Calculated properties

r2SCAN+rVV10 with HSE06 band edges gives SiH on HfS2 (remark: this method failed a lab check: barrier for holes) a VBM of HfS2 relative to SiH of -1.35 eV. r2SCAN predicts that Zn3ScAlO6 (space group #160) has a n_o of 1.967 and a refractive index for light polarized along the c axis of 1.929. r2SCAN+rVV10 gives a (0001)-oriented La5Sb3 surface (space group #193) (outermost layer a half-occupied layer of La, subsurface La3Sb3) a surface energy per unit area of 0.93 J/m2. r2SCAN gives La2Cu4AsP3 (space group #115) a D(E_F) of 0.18 per eV per atom. Experimentally, KTaO3 (Pm-3m) has a formation enthalpy of -1408 kJ/mol (perovskite, powder, calorimetry). r2SCAN+rVV10, corrected for spin-orbit coupling gives perovskite KTaO3 an enthalpy of formation of -2.98 eV atom⁻¹. HSE06 predicts that a neutral magnesium-on-lanthanum antisite defect (MgLa) in SrMgLaIn (space group #216) (32-atom cell) has a N(E) within ~0.4 eV of E_F of 0.505 states/eV per atom. r2SCAN gives LuPt (space group Pnma) a V/N of 20.7 A^3/atom. r2SCAN+rVV10 predicts that Ba2In2Bi5 (space group P4/mmm) has an elastic constant C11 of 48.1 GPa, an elastic constant C12 of 43.4 GPa, an elastic constant C13 of 36.5 GPa, an elastic constant C33 of 50.8 GPa, an elastic constant C44 of 16.4 GPa and an elastic constant C66 of 15.4 GPa.